Simulation summary

Formula	Space group	Case	Theory	Remark	Atomic volume [Å^3/atom]	experiment
LaPu2O6	P-3m1, trigonal	-	DFT (r2SCAN)	-	13.6	-
rhombohedral cuprous ferrite	-	-	r2SCAN+U	-	11.5	volume = 11.41 Å³/atom (diffraction)
Ti3PtN	Pm-3m, cubic	-	DFT (r2SCAN)	-	13.6	-
CaAuF5	P-1	-0.5% biaxial strain in the (001) plane	DFT (r2SCAN)	-	16.8	-
C6H13N3O9S2	P-1, triclinic	-	r2SCAN+rVV10	-	9.4	volume = 9.93 Å³/atom (293 K, diffraction)
Cs2BaCd2O4	C2/m, monoclinic	-	DFT (r2SCAN)	-	22.6	-
Hf2Ta4SiGe3	Amm2, orthorhombic	-	DFT (r2SCAN)	-	16.9	-
Ba3Bi4O9	R32, rhombohedral	-	DFT-PBEsol	-	19.1	-
C20H14MnO10	P-1, triclinic	-	r2SCAN+rVV10	-	9.3	volume = 9.92 Å³/atom (293 K, diffraction)
Cu3SbTe4	I-42m, tetragonal	-	BEEF-vdW	-	29.5	-
Na2AuP	Cmcm	-	hybrid DFT (HSE06)	-	21.7	-
GeSe2O6	P2_1/c, monoclinic	-1% (100) biaxial strain	MACE-MPA-0+D3(BJ) (machine-learned potential)	doubtful: it relaxed to a cell whose proportions differ from the given one's by over 8%	13.8	-